DFT results

Compound & Symmetry & System & Functional & Result & experimental value \\
\hline
K2HgAs2 & Pbcn & - & DFT (r2SCAN) & net magnetization 0.0 Bohr magnetons per atom & - \\
GaBP$_2$ & P3m1, no. 156 & -1% biaxial strain parallel to (0001) & DFT (PBEsol) & elastic modulus C$_{44}$ 66.67 GPa; total energy per atom referenced to zero strain 2.822 meV per atom; mean biaxial stress (tension positive) -2.650 GPa; Poisson's ratio ν$_H$ in the Hill approximation 0.215; polycrystalline longitudinal sound velocity 7.729 km/s; aggregate shear-wave velocity V$_S$ 4.655 km/s & - \\
LuAuTe2 & P3m1 & - & DFT (r2SCAN) & net magnetization 0.0 Bohr magnetons per atom & - \\
YP$_{12}$I$_3$ & P$\bar{1}$, no. 2 & - & hybrid DFT (HSE06) & theoretical E$_g$^dir 0.53 eV & - \\
chalcopyrite-type LiPN$_2$ & - & - & DFT (PBEsol) & cell volume per atom 9 Å^3/atom & volume 9.31 Å³/atom (diffraction) \\
AlAs & - & ε_[001] = -0.8%, uniaxial & PET-OMAD-S (machine-learned potential) & total energy per atom referenced to zero strain 0.275 meV per atom; σ$_{uniaxial}$ (tensile > 0) -0.492 GPa & - \\
KZrO2 & R-3m & - & r2SCAN, from the optical spectrum & ħω_p (Drude) 4.03 eV & - \\
gamma-Co$_2$SiO$_4$ & - & kelvin: 600 & PBEsol+DMFT at 600 K, paramagnetic & PM-phase electronic gap within DMFT 3.9 eV; maximum single-axis long-lived local moment of the paramagnetic phase from DMFT 2.9 Bohr magnetons; largest instantaneous local magnetic moment along one axis from DMFT 2.90 Bohr magnetons & - \\